Calculated properties

At the r2SCAN level, cubic SrCoZn3 (#221) shows a plasma energy ħω_p of 3.35 eV, an rms Fermi velocity ⟨v_F²⟩^(1/2) of 4.32 ×10⁵ m/s and a ρλ of 20.5 ×10⁻¹⁶ Ω m².

At the r2SCAN level, Co2PtNi (I4/mmm) shows a lowest zone-centre optic mode frequency (negative when imaginary) of 137.0 cm⁻¹.

According to r²SCAN + SOC, tetragonal FeVAsO6 (#102) has a μ_orb of V (spins ∥ c) of -0.014 Bohr magnetons and a V orbital moment for magnetization along the a axis of -0.013 Bohr magnetons.

According to SCAN, rhombohedral RaSrSeTe (#160) has a mean atomic volume of 39 Å³ per atom.

In the lab, the interface of GaAs with CdTe shows a valence band offset of 0.1 eV (in size, average, CdTe(111) on GaAs(001), photoemission) and a conduction band offset of 0.25 eV (in size, average, CdTe(111) on GaAs(001), photoemission). At the r²SCAN+rVV10 with HSE06 band edges level, the CdTe (110)/GaAs (110) interface shows a valence band discontinuity ΔEv (positive if higher in the film) of -0.452 eV and a conduction band discontinuity ΔEc (positive if higher in the film) of -0.466 eV.

At the r2SCAN level, tetragonal TiVPd14 (#123) shows a plasma energy ħω_p of 4.01 eV, an rms Fermi velocity ⟨v_F²⟩^(1/2) of 2.99 ×10⁵ m/s, a ρλ of 10.8 ×10⁻¹⁶ Ω m², a minimum plasma frequency of 3.42 eV, a maximum plasma frequency of 4.28 eV and a product of resistivity and electron mean free path along the most favourable axis of 9.65 ×10⁻¹⁶ Ω m².

At the r2SCAN level, Ag2PbGeS4 (Ama2) shows an electron polaron coupling constant α of 1.81, an electron polaron stabilization energy of 35 meV, an effective mass of the electron polaron of 0.69 m0, a Fröhlich polaron coupling constant for holes of 2.47, a binding energy of the hole polaron of 48 meV and a polaron mass for holes of 1.5 m0.

At the r2SCAN level, monoclinic Cu2RhSe2S (#12) shows a mean atomic volume of 18 Å³ per atom.

According to r2SCAN, δ-SrSiO3 has a mass-specific heat capacity at 300 K of 0.534 J/g·K.

According to HSE06, B20 PtAl (P213) (-0.8% biaxial strain in the (111) plane) has a lowest zone-centre optic mode frequency (negative when imaginary) of 98.65 cm⁻¹.

At the r2SCAN level, HfZrAu4 (P4/mmm) shows an unscreened Drude plasma frequency ħω_p of 2.88 eV, a lowest of the three principal unscreened plasma energies of 2.35 eV, a lowest plasmon frequency of 11.07 eV, a fraction of incident sunlight absorbed by an opaque specimen of 50 %, a daylight transmission at 10 nm thickness of 20 % and a spectral width of the hyperbolic regime of 0.00 eV.

At the r2SCAN level, the (001) face of monoclinic Cu3In2GaSe6 (#5) (outermost layer Se, subsurface CuIn, from the bulk band edges) shows a surface ionization potential (IP) of 5.0 eV.

At the rVV10 level, trigonal Zr3S2Te4 (#156) shows a density of states N(E) averaged over approximately EF ± 0.4 eV of 0.330 states/eV per atom, a GH of 18.64 GPa, a modulus of elasticity (Hill average) of 46.66 GPa, an elastic tensor component C11 of 81.55 GPa, an elastic tensor component C12 of 19.95 GPa and an elastic tensor component C13 of 13.63 GPa.

According to r2SCAN, the 6H-SiC (000-1)–HfSi2 interface has an interface energy of 1.69 J m-2.

At the r2SCAN level, orthorhombic Au3Sb (#59) shows a crystal density of 14.02 g cm⁻³, an E_compound − E_competing phases of 82 meV per atom, a cohesive energy of 3.11 eV/atom and a N(EF) of 0.33 per eV per atom.

According to r2SCAN, Mn3Sn2Se2 (R-3m) has a magnetization M of 0.5 Bohr magnetons per atom.

At the r2SCAN level, orthorhombic SrMg5Zn3 (#63) shows a Fermi-level density of states of 0.38 per eV per atom.

At the HSE06+BSE level, triclinic C6H7FO3 (#1) (under an applied pressure of 4 GPa) shows an exciton binding energy (lowest direct state) of 2.041 eV and a refractive index at 589 nm including excitonic effects of 1.724.

At the r²SCAN+rVV10 level, triclinic C6H7NS (#2) shows an energy separation between the two highest valence bands of 0.00 eV.

According to r2SCAN, monoclinic NaTcO(PO4) (#15) has a hole effective mass along c of 0.35 m0, a mh* normal to the bc plane of 32 m0 and a b-axis hole mass mh,b of 41 m0.

According to r²SCAN shifted to the HSE06 gap, orthorhombic Sm(SeO3)Cl (#62) has an a-axis refractive index at 589 nm of 1.76, a refractive index for 589 nm light polarised parallel to the b-axis of 1.80 and an index of refraction along c at a wavelength of 589 nm of 1.86.

At the DD-RSH-CAM with spin-orbit coupling level, tetragonal CdGeN2 (#122) shows a theoretical energy by which the lowest direct gap exceeds the band gap with the DD-RSH-CAM functional of 0.00 eV.

At the r²SCAN+rVV10 level, orthorhombic BaSm2S4 (#62) (at 600 kelvin) shows a frequency at which the normalised accumulated lattice thermal conductivity for 100 nm crystallites reaches 50% of 50 cm⁻¹ and a frequency at which the normalised accumulated lattice thermal conductivity for 100 nm crystallites reaches 90% of 106 cm⁻¹.

Experiment gives AlH3 (Pnnm) a volume of 9.52 Å³/atom (293 K, diffraction). According to PET-OMATPES (a learned potential that was trained on r²SCAN), at its own relaxed structure and not DFT's, alpha-alane (AlH3) has a mean atomic volume of 8 Å³ per atom.